At the r2SCAN+rVV10 level, CoCsI₄Na (Pnma, no. 62) shows a density of 4.05 g/cm³, an energy above competing phases of 33 meV/atom and a cohesive energy of 2.84 eV/atom.

At the PBE level, Mn₂S₇ (C2, no. 5) shows a density of 2.25 g/cm³, an energy above competing phases of 26 meV/atom and a cohesive energy of 3.61 eV/atom.

At the LDA level, rhombohedral BiFeO₃ (+3% uniaxial strain along [0001], other dimensions held) (remark: not the ground state) shows a density of states within about 0.2 eV of the Fermi level of 0.735 states/eV per atom, a spin polarisation near the Fermi level of -49.82 % and a largest spin moment on one atom of 3.559 μB. Experimentally, BiFeO3 (R3c) has an ordered moment of 3.9 μB (for Fe, give or take 0.2, including the spin that spreads onto neighbouring oxygen, at 5 K, by inelastic neutron scattering, on a single crystal).

According to r2SCAN+rVV10, C₃Sn₂Zr₅ (R3̄m, no. 166) has a density of 7.15 g/cm³, an energy above competing phases of -2 meV/atom, a cohesive energy of 6.96 eV/atom and a states at Fermi level of 0.27 per eV per atom.

At the PBEsol level, fcc La (-1% biaxial strain in the (001) plane) shows a density of 7.022 g/cm³, a mean distance to the nearest neighbour of 3.575 Å, a shortest distance from La to its first shell of neighbours of 3.575 Å, a longest distance from La to its first shell of neighbours of 3.605 Å and a strain normal to the (001) plane of 0.622 %. In experiments on unstrained La (fcc, Fm-3m), the density is 6.15 g/cm³ (293 K).

According to PBEsol, Nb2AlC MAX phase (P63/mmc) (at 4 GPa) has a change in volume of -2.041 %.

At the PBE level, B₂Ir₃Tm (P6/mmm, no. 191) shows a bulk modulus of 252 GPa.

According to optB86b-vdW, LaPPd (P6₃/mmc, no. 194) has a formation energy of -1.34 eV/atom.

At the r2SCAN level, Cu₂O₄Zn (Fd3̄m, no. 227) shows a density of 6.03 g/cm³, an energy above competing phases of -16 meV/atom and a cohesive energy of 3.88 eV/atom.

At the PBE level, Cd₃MgSe₄ (P4̄3m, no. 215) shows a density of 4.841 g/cm³, a mean distance to the nearest neighbour of 2.632 Å, a lattice constant a of 6.148 Å and a mean distance from Se to its 4 nearest neighbours of 2.663 Å.

At the r2SCAN level, HfInSe₃ (P3̄m1, no. 164) shows an electronic permittivity by r2SCAN of 8.11.

At the r2SCAN+rVV10 level, AlF₆Li₃ (Fm3̄m, no. 225) shows a volume of 10.0 Å³/atom.